Am<sub>2</sub>O<sub>2</sub>BrCl (P4mm) | GGA-PBEsol | volume: 18.2 Å³/atom
CsPbCo2Br8 (R-3) | r2SCAN+U+rVV10 | volume: 32.3 Å³/atom
Y<sub>2</sub>Pt<sub>2</sub>Ge (C2/c) | r²SCAN | volume: 20.3 Å³/atom
Ge2PtSe2S4 (Cm) | r2SCAN+rVV10 | volume: 20.8 Å³/atom
InGa<sub>4</sub>BAs<sub>6</sub> (P3m1) | LDA | volume: 21.6 Å³/atom
Ca<sub>5</sub>Pd<sub>6</sub>P<sub>6</sub> (Pmma) | r²SCAN | volume: 18.8 Å³/atom
Ru<sub>3</sub>Pt<sub>3</sub>Ag<sub>4</sub>Cu<sub>4</sub> (P-1) | SevenNet-l3i5 (machine-learned potential) | volume: 15.1 Å³/atom
Ni<sub>3</sub>P (Pnma) | r²SCAN | volume: 10.8 Å³/atom; vs expt.: Ni3P (I-4): volume = 10.98 Å³/atom (diffraction)
LuScTa2O8 (P2), -0.75% biaxial strain in the (100) plane | r²SCAN | volume: 12.0 Å³/atom
Pt<sub>5</sub>PbP (P4/mmm), (110) plane strained biaxially by -2.4% | r²SCAN | volume: 16.0 Å³/atom
K<sub>2</sub>CaH<sub>3</sub>F (Immm) | PET-MAD-S 1.6 (machine-learned potential) | volume: 19.5 Å³/atom
TaPt<sub>3</sub>Se<sub>8</sub> (C2/m), +0.8% strain applied along the [001] axis | r2SCAN+D3(BJ) | volume: 22.2 Å³/atom